DFT results

rhombohedral Cs₃Sm₃ZrS₈ [R3̄m]
functional: r2SCAN+rVV10
remark: 4f levels left out
convex hull distance ΔE_hull: 18 meV/atom
ρ_calc: 4.32 g cm⁻³

triclinic C₁₆H₉NO₂S [P1̄]
functional: r2SCAN+rVV10 shifted to the HSE06 gap
principal refractive index at 589 nm (40° from a): 1.54
refractive index at 54° from [001] at a wavelength of 589 nm: 2.15
refractive index at 37° from [001] at a wavelength of 589 nm: 2.49

monoclinic Hf₅ZrC₄ [C2/m]
functional: r2SCAN with the coupling to phonons
Sommerfeld constant γ from r2SCAN: 42.13 mJ/(mol K²)

monoclinic HfNb₂MoC₄ [C2/m]
functional: DFT (r2SCAN)
N(E) within ~0.2 eV of EF: 0.410 states/eV per atom

rhombohedral MgIn₄SnS₈ [R3m]
functional: DFT (r2SCAN)
In 5s partial density of states at the Fermi level per eV per In atom: 0.043
In 5p partial density of states at the Fermi level per eV per In atom: 0.020
Sn 5s partial density of states at the Fermi level per eV per Sn atom: 0.78
Sn 5p partial density of states at the Fermi level per eV per Sn atom: 0.011
S 3p partial density of states at the Fermi level per eV per S atom: 0.19

monoclinic BiCdCl [Cm]
functional: r2SCAN with spin–orbit coupling
spin-orbit-induced spin splitting in the valence band: 48 meV
valence-band spin-splitting strength αv: 0.88 eV Å
conduction band spin-splitting energy: 360 meV

Ta(110) on top of ZrOS(110)
functional: r2SCAN+rVV10
remark: this method failed a lab check: work of separation
ideal work of separation: 2.53 J m-2

non-crystalline As–Te–Se–S (5 at.% As, 78 at.% Te, 6 at.% Se and 11 at.% S)
functional: r2SCAN+rVV10
remark: a learned potential made the glass
density d: 5.36 g cm⁻³

orthorhombic Al₂Mo₃O₁₂, point defect Mo_{Al}, at the allowed chemical potentials that minimize its formation energy
functional: r2SCAN with HSE06 band edges
formation energy in the +3 charge state with the Fermi level at the valence band maximum: -5.32 eV
formation energy in the +2 charge state with the Fermi level at the valence band maximum: -4.08 eV
formation energy in the +1 charge state with the Fermi level at the valence band maximum: -1.98 eV
formation energy in the -1 charge state with the Fermi level at the valence band maximum: 5.77 eV
formation energy in the -2 charge state with the Fermi level at the valence band maximum: 11.01 eV

monoclinic CuZn₂IrO₆ [P2₁/c]
functional: DFT (r2SCAN)
m* of holes at 18° from the normal to (001): 1.9 m₀
hole effective mass along the b axis: 2.9 m₀
valence-band hole effective mass at an angle of 18° to a: 5.2 m₀

triclinic Sr₃Co₃N₅ [P1̄]
functional: DFT (r2SCAN)
Sr 4d partial density of states at the Fermi level per eV per Sr atom: 0.056
Co 3d partial density of states at the Fermi level per eV per Co atom: 0.66
N 2p partial density of states at the Fermi level per eV per N atom: 0.18

monoclinic C₅H₈N₄O₄ [Cc], at p = 4 GPa
functional: SevenNet-0+D3(BJ) (machine-learned potential)
remark: doubtful: it relaxed to a cell whose proportions differ from the given one's by over 8%
wavenumber of the lowest-lying optical phonon at the Brillouin zone centre (negative if imaginary): 73.34 cm⁻¹

Ga/AlSb(001)
functional: r2SCAN with HSE06 band edges
remark: this method failed a lab check: a barrier's change between two contacts on one III–V crystal; this method failed a lab check: a barrier's change between two nitrides or other such compounds on Si or Ge
n-type Schottky barrier height: 1.13 eV
p-type Schottky barrier height: 0.44 eV

PtSn(101̄0) on top of Ti(101̄1)
functional: r2SCAN+rVV10
ideal work of separation: 3.32 J m-2
minimum distance across the interface d_min: 2.57 Å
contact potential difference Φ(PtSn) − Φ(Ti): 0.46 eV

cubic NaLiSe [F4̄3m]
functional: DFT-PBEsol
elastic stiffness coefficient c44: 10.57 GPa
Poisson's ratio νH in the Hill approximation: 0.305
isotropic aggregate VP: 4.154 km/s
polycrystalline shear wave velocity: 2.201 km/s
Debye temperature derived from elastic moduli: 261.5 K

Ba7Cu3 [P63mc]
functional: DFT (r2SCAN)
Ba 5d partial density of states at the Fermi level per eV per Ba atom: 1.00
Cu 3d partial density of states at the Fermi level per eV per Cu atom: 0.043

trigonal U₂H₂I₃Br [P3m1]
functional: r2SCAN+rVV10
modulus of the U atomic spin moment with SO coupling: 2.22 μ_B

monoclinic SbPS₄ [C2]
functional: DFT (r2SCAN)
r2SCAN-calculated ε_inf: 7.47

Er2Ni2Ga [Immm]
functional: DFT (r2SCAN)
hyperbolic window width: 0.00 eV
average interband dielectric loss factor ε″ over the 800–2500 nm band: 34

monoclinic BeP₂ [C2/c]
functional: AMSET without the carriers' screening of phonons (r2SCAN's bands fitted to HSE06's, with spin-orbit coupling)
AMSET-predicted Seebeck coefficient α at nh = 10¹⁹ cm⁻³ and T = 900 K: 482 μV/K
polar optical phonon scattering rate of holes in the pure crystal at 900 K: 8.9 per ps

trigonal Ba₂MgH₆ [P3̄m1]
functional: hybrid DFT (HSE06)
ρ_calc: 4.028 g cm⁻³
nearest-neighbor distance averaged over all atoms: 2.138 Å
a-axis lattice constant: 5.676 Å
c-axis lattice parameter: 4.507 Å
average Ba-site bond length (12 nearest neighbors): 2.801 Å
experiment: a = 5.731, c = 4.519 Å (298 K, synchrotron powder XRD)

AgZnInTe3 [Cm]
functional: r2SCAN+rVV10
shear modulus G: 16.4 GPa
elastic modulus (E): 44.1 GPa
Poisson ratio: 0.34
ρ_calc: 5.88 g cm⁻³
bulk modulus: 46.6 GPa
AU: 0.88

CaZn₂P₂(101̄1) on top of Bi₂OS₂(001)
functional: r2SCAN+rVV10 with HSE06 band edges
valence band offset of CaZn₂P₂ with respect to Bi₂OS₂: 1.26 eV
conduction band offset of CaZn₂P₂ with respect to Bi₂OS₂: 1.82 eV

tetragonal PbSiAs₂ [I4̄2d]
functional: HSE06+D3
net magnetic moment μ: 0.00 μB/atom